Task: estimate the PBEsol result for LaIrIn₅ (P4/mmm).
Answer: phonon-limited resistivity at 300 K 14 μΩ cm

Task: estimate the PBEsol result for RuCuAl2 (P4/mmm).
Answer: phonon-limited resistivity at 300 K 9 μΩ cm

Task: estimate the PBEsol result for B2 HfOs.
Answer: phonon-limited resistivity at 300 K 4 μΩ cm

Task: estimate the r2SCAN result for LiMgPtIn (F-43m).
Answer: phonon-limited resistivity at 300 K 6 μΩ cm

Task: estimate the PBEsol result for purple plague (AuAl2) (Fm-3m) (+2% biaxial strain in the (001) plane, other dimensions held).
Answer: phonon-limited resistivity at 300 K 6 μΩ cm
When unstrained AuAl2 (face-centred cubic, Fm-3m) is measured, the resistivity is 7.9 μΩ cm.

Q: What does PBEsol give for CuRh (P-3m1)?
A: The phonon-limited resistivity at 300 K is 10 μΩ cm.

Q: What does r2SCAN give for AlB2-type YB₂?
A: The phonon-limited resistivity at 300 K is 15 μΩ cm.
As measured, it has a resistivity of 39 μΩ cm (300 K).

Q: What does r2SCAN give for BaZn (Pm-3m)?
A: The phonon-limited resistivity at 300 K is 27 μΩ cm.